At the HSEsol level, CsAg5Te3 [P42/mnm] shows a volume per atom of 27 Å³ per atom. Experiment gives CsAg5Te3 (P42/mnm) a volume of 27.51 Å³/atom (diffraction).

At the r2SCAN+rVV10 level, Ga₂Sr₃ [No. 15] shows a shear modulus of elasticity of 14 GPa and a Young modulus of 36 GPa.

At the DFT (PBEsol) level, ordered Mg₂Ta₀.₅Nb₀.₅N₃ [No. 5] shows a directionally averaged hole effective mass (harmonic mean) of 0.620 m_e, a Hill-averaged shear modulus G_H of 71.88 GPa, a Young's modulus E in the Hill approximation of 186.3 GPa, a frequency of the highest optical mode at Γ in the computed cell of 791.3 1/cm, a mixing energy relative to Mg₂TaN₃ and Mg₂NbN₃ in the C2/c structure of 0.126 meV atom⁻¹ and a Poisson's ratio (Voigt–Reuss–Hill average) of 0.296.

According to r2SCAN+rVV10, In₂CaP₂ [No. 166] has a distance between the nearest indium and phosphorus atoms of 2.61 Å and a distance between the nearest calcium and phosphorus atoms of 2.93 Å.

At the r2SCAN with HSE06 band edges level, Zn on N's site in Zn4P6ON12 [I-43m] (remark: further charges may be stable) shows a (1+/1-) thermodynamic transition level above the valence band edge of 2.85 eV, a (1+/1-) thermodynamic transition level below the conduction band edge of 1.79 eV and a (1-/3-) thermodynamic transition level above the valence band edge of 4.56 eV.

According to r2SCAN+U, Ni₁₂La₁₈O₄₁ [No. 8] has a m_e* of 1.10 m_e.

At the r2SCAN+SOC level, Ga₃Co₁₄Y₂ [No. 160] shows a spin magnetization of 1.06 T.

According to r2SCAN+rVV10 with HSE06 band edges, substitutional selenium on the chlorine site in C₁₃H₁₁ClCuN₃ [No. 36] (chemical potentials set by the host's decomposition products) (remark: further charges may be stable) has an energy of defect formation with the Fermi level at the gap centre of 0.01 eV.

According to r2SCAN meta-GGA, Gd₂(C₂O₄)(HPO₃)₂·4H₂O [No. 2] has a Curie–Weiss temperature of -0.48 K.

At the r2SCAN meta-GGA level, Ga₃CoY₂ [No. 8] shows an electric field gradient V_zz at Co of 3.67 ×10²¹ V/m², a η_Q(Co) of 0.18, an absolute value of eQV_zz/h at the cobalt nucleus of 37.3 MHz and a Co NQR frequency ν_NQR (highest line) of 7.97 MHz.

According to r2SCAN meta-GGA, In₃O₄F [No. 9] has an elastic constant C11 of 189 GPa, an elastic constant C12 of 107 GPa, an elastic constant C13 of 110 GPa, an elastic constant C22 of 247 GPa, an elastic constant C23 of 95.5 GPa and an elastic constant C33 of 205 GPa.

At the r2SCAN+rVV10 level, C₁₃H₁₁NO [No. 2] shows an electron effective mass along a direction 3° from [100] of 3.9 m_e and an electron effective mass along a direction 15° from the reciprocal axis c* of 13 m_e.